TaTl$_{3}$Se$_{4}$ [I$\bar{4}$3m], n-type conduction
functional: r²SCAN+SOC
thermopower S with 1e+18 carriers/cm³ at 600 K: -642 μV/K
thermopower S with 1e+19 carriers/cm³ at 600 K: -445 μV/K
thermopower S with 1e+20 carriers/cm³ at 600 K: -260 μV/K
thermopower S with 1e+21 carriers/cm³ at 600 K: -124 μV/K

zircon (ZrSiO$_{4}$), nitrogen–phosphorus complex (N$_{O}$–P$_{Si}$)
functional: HSE06
remark: the host may rearrange around N_O–P_Si(+3)
(3+/2+) thermodynamic transition level above the valence band edge: 0.58 eV
(3+/2+) thermodynamic transition level below the conduction band edge: 5.87 eV

SnMg$_{3}$Ge$_{5}$P$_{6}$ [Cm]
functional: PET-OMat-S (machine-learned potential)
bulk modulus B: 47 GPa

VLaSe$_{3}$ [Pnma]
functional: r²SCAN shifted to the HSE06 gap
calculated absorption onset relative to the band gap: 0.17 eV
photon energy hν at the 10 per micron onset of direct absorption: 1.35 eV
coefficient of direct absorption for 589 nm light: 9.9 per μm
ideal solar conversion efficiency of a 0.5 micron thick PV cell without phonon-assisted absorption: 20.4 %

C14 NbCo2 [P63/mmc]
functional: r²SCAN
rms vibrational amplitude of niobium along a single axis at T = 298 K: 0.084 Å
rms vibrational amplitude of cobalt along a single axis at T = 298 K: 0.075 Å

AlGaSe$_{3}$ [P31c]
functional: r²SCAN+rVV10
barrier height for layer gliding: 0.40 meV/Å^2

Pt$_{2}$Ru$_{2}$Ni [I4/mmm]
functional: r²SCAN
ħω_p (intraband, unscreened): 6.57 eV
lowest unscreened intraband plasma energy over electric-field directions: 4.96 eV
plasmonic quality factor −ε$_{1}$/ε$_{2}$ at 633 nm: 0.62
solar absorptance at zero transmittance: 23 %
visible transmittance T$_{vis}$ at a film thickness of 10 nm: 10 %
bandwidth of hyperbolic dispersion: 0.00 eV

HgCd4O5 [C2/m]
functional: r²SCAN
optical reflectivity R at 450 nm: 23 %
optical reflectivity R at 550 nm: 23 %
optical reflectivity R at 633 nm: 23 %
optical reflectivity R at 650 nm: 23 %

TaTe$_{2}$Cl$_{2}$ [C2/m]
functional: r²SCAN+rVV10
effective mass of holes in a direction inclined at 4° to [101]: 0.69 m_0
effective mass of holes in a direction inclined at 9° to [10$\bar{1}$]: 3.3 m_0
m*$_{h}$,b: 3.7 m_0

PuTe$_{2}$O$_{6}$ [P2$_{1}$/c]
functional: r²SCAN+U
valence band edge splitting ΔE$_{v}$ between spin channels: 0.30 eV
energy of the other spin channel's band edge above the conduction band minimum: 1.02 eV

Au$_{2}$NbTi$_{3}$C$_{2}$ [P3m1]
functional: r²SCAN
λ at the reflectance dip: 570 nm
reflectivity at the bottom of the spectral dip: 46 %

Sc$_{3}$S [Cmcm]
functional: r²SCAN
400–700 nm absorption cross section per volume of a sphere in water in the small-particle limit: 20 μm²/μm³
700–1350 nm absorption cross section per volume of a sphere in water in the small-particle limit: 6.2 μm²/μm³

RbTaF6 [Fm-3m]
functional: r²SCAN
remark: doubtful
electron effective mass m*: 8.49 m_0

Ba2Ga6O11 [Pnnm]
functional: r²SCAN
electron effective mass m*: 0.35 m_0

AuCoBa$_{2}$N [P4/mmm]
functional: r²SCAN
ΔH$_{f}$: -0.61 eV/atom

Ga$_{16}$Pt$_{3}$La$_{4}$ [P4/mmm]
functional: r²SCAN
L*: 82
CIELAB a*: 0.00
colour coordinate b*: 1
CIELAB chroma C*: 2

PbInNa$_{2}$ [F$\bar{4}$3m]
functional: PBEsol
frequency of the lowest Γ-point optical mode (negative values denote imaginary frequencies): 69.97 cm-1

ZrPd2In [Fm-3m]
functional: WC
single-crystal elastic constant C44: 66.63 GPa
VRH Poisson's ratio: 0.378
longitudinal wave speed c$_{L}$ in a polycrystal: 4.623 km/s
speed of sound (shear waves, polycrystal): 2.045 km/s
θ$_{D}$ from elastic constants: 264.1 K
experiment: Debye temperature 236 K (Heusler, ceramic, calorimetric, specific heat)

PbLiKSe$_{2}$ [C2/m]
functional: HSE06
calculated band-gap energy: 2.04 eV

Pd$_{5}$Mg [Cmmm]
functional: r²SCAN+SOC
atomic volume: 15.1 Å3/atom

Mg2CdSeS2 [Cmc21]
functional: GW (G₀W₀@r²SCAN)
calculated direct band gap: 4.13 eV
Z factor at the valence band edge: 0.78
Z(CBM): 0.82
bandgap calculated with spin–orbit coupling (SOC): 4.07 eV
calculated E$_{g}$^dir (with SOC): 4.07 eV

MnSmSbO [P4/nmm]
functional: r²SCAN
electron effective mass in the ab plane: 2.3 m_0
electron mass parallel to the c-axis: 2.9 m_0

Cu$_{3}$Ga$_{2}$Se$_{6}$O$_{18}$ [P2$_{1}$/c]
functional: r²SCAN
Pugh ratio (K/G): 1.92
speed of longitudinal sound waves: 4.65 km/s
transverse speed of sound: 2.58 km/s
average speed of sound: 2.87 km/s
Debye temperature θ$_{D}$: 363 K
minimum lattice thermal conductivity: 0.98 W/m-K

La5Ru3 [P-1]
functional: r²SCAN
average partial charge on lanthanum by Bader partitioning: 0.99 e
average partial charge on ruthenium by Bader partitioning: -1.65 e